chalcopyrite InAgTe2, Fe_Ag defect, on 1 of 8 sublattice sites by r2SCAN0 (remark: doubtful) -> calculated widest gap in the density of states around EF 1.282 eV; vs lab value: undoped InAgTe2 (I-42d): band gap = 1.04 eV
Ga3PAs2 (Pm), neutral Ga-on-As antisite (site 2 of 4), 24-atom cell by HSE06 hybrid DFT -> calculated widest gap in the density of states around EF 0.638 eV, calculated electronic gap between occupied and empty levels 0.000 eV
Ca2AsH (Cmcm) by DD-RSH-CAM -> calculated widest gap in the density of states around EF 1.967 eV, calculated electronic gap between occupied and empty levels 1.967 eV
ZnO (Pbca), Vac_O⁰ defect, 32 atoms per supercell by revM06 -> calculated widest gap in the density of states around EF 4.473 eV, calculated electronic gap between occupied and empty levels 4.473 eV; vs lab value: undoped ZnO (wurtzite, P63mc): band gap = 3.2 eV
P2WO8 (C2/m), Si_P defect (site 2 of 2), on 1 of 8 sublattice sites by BEEF-vdW -> calculated widest gap in the density of states around EF 1.601 eV, calculated electronic gap between occupied and empty levels 0.629 eV
CaCO3-IIIb, Vac_O⁰ defect (site 4 of 6), 40 atoms per supercell by DD-r2SCANH -> calculated widest gap in the density of states around EF 6.954 eV, calculated electronic gap between occupied and empty levels 6.954 eV
Al7P4Sb3 (R3) by mBJ -> calculated widest gap in the density of states around EF 1.932 eV, calculated electronic gap between occupied and empty levels 1.932 eV
WMg2O5 (Cmcm), N_O defect (3-fold site), on 1 of 30 sublattice sites by DD-r2SCANH -> calculated widest gap in the density of states around EF 4.359 eV, calculated electronic gap between occupied and empty levels 4.359 eV, net spin magnetisation per cell 1 Bohr magnetons, largest on-site spin moment 0.703 Bohr magnetons